Computed values

Crystal & Symmetry & Case & measured & Functional & Atomic volume [Å³/atom] \\
\hline
Ba₃Gd₂P₄S₁₆ & Pbcn & - & volume = 24.87 Å³/atom (293 K, diffraction) & r²SCAN & 25.6 \\
Ti₂InC & P6₃/mmc & - & - & RPBE & 15.6 \\
Pb₂SnI₆ & C2/m & - & - & r2SCAN+rVV10 & 42.0 \\
hcp cobalt & - & under uniaxial strain of +1% in the [11̄00] direction & unstrained Co (P63/mmc): volume = 11.08 Å³/atom (diffraction) & r²SCAN & 10.6 \\